{"formula": "dicalcium silicate (Ca2SiO4)", "sg": "P-3m1", "lab value": "Ca2SiO4 (P21/c): bulk modulus 103 GPa (powder)", "xc": "r²SCAN", "bulk modulus [GPa]": 92}
{"formula": "BaCa2Se3", "sg": "P-3m1", "xc": "r²SCAN+rVV10", "bulk modulus [GPa]": 48}
{"formula": "BaHN", "sg": "Pnma", "xc": "PET-MAD-S 1.6 (machine-learned potential)", "bulk modulus [GPa]": 29}
{"formula": "TiWSe (titanium tungsten selenide)", "sg": "P4/nmm", "xc": "r²SCAN", "bulk modulus [GPa]": 67}
{"formula": "BaNaNiF6 (barium sodium nickel fluoride)", "sg": "C2", "xc": "MACE-MPA-0 (machine-learned potential)", "remark": "doubtful", "bulk modulus [GPa]": 40}
{"formula": "intermetallic LaAg4Zn2", "sg": "I4/mmm", "xc": "GGA-PBEsol", "bulk modulus [GPa]": 94}
{"formula": "Hf2N2S", "sg": "Immm", "xc": "r²SCAN", "bulk modulus [GPa]": 144}
{"formula": "intermetallic Sr2PtAu", "sg": "P2_1/m", "xc": "r²SCAN", "bulk modulus [GPa]": 50}
{"formula": "samarium bismuthide (SmBi)", "sg": "Fm-3m", "lab value": "bulk modulus 68 GPa (synchrotron powder XRD under pressure at room temperature)", "xc": "r²SCAN", "bulk modulus [GPa]": 57}
{"formula": "Ag2InSnSb2 (silver indium tin antimonide)", "sg": "R3m", "xc": "GGA-PBEsol", "bulk modulus [GPa]": 66}
{"formula": "SrGa2S2Se2", "sg": "Cccm", "xc": "HSE12", "bulk modulus [GPa]": 35}
{"formula": "Ni3CoTe8", "sg": "R-3m", "xc": "r²SCAN", "bulk modulus [GPa]": 40}
{"formula": "C14H11BrO2S", "sg": "P2_1", "xc": "r²SCAN+rVV10", "bulk modulus [GPa]": 14}
{"formula": "intermetallic Zr4MoZn3", "sg": "P4/mmm", "xc": "r²SCAN", "bulk modulus [GPa]": 119}
{"formula": "Zn2MoTc2N6 (zinc molybdenum technetium nitride)", "sg": "Cm", "xc": "r²SCAN", "bulk modulus [GPa]": 236}
{"formula": "Cd3ZnO4", "sg": "Pmn21", "xc": "r²SCAN", "bulk modulus [GPa]": 116}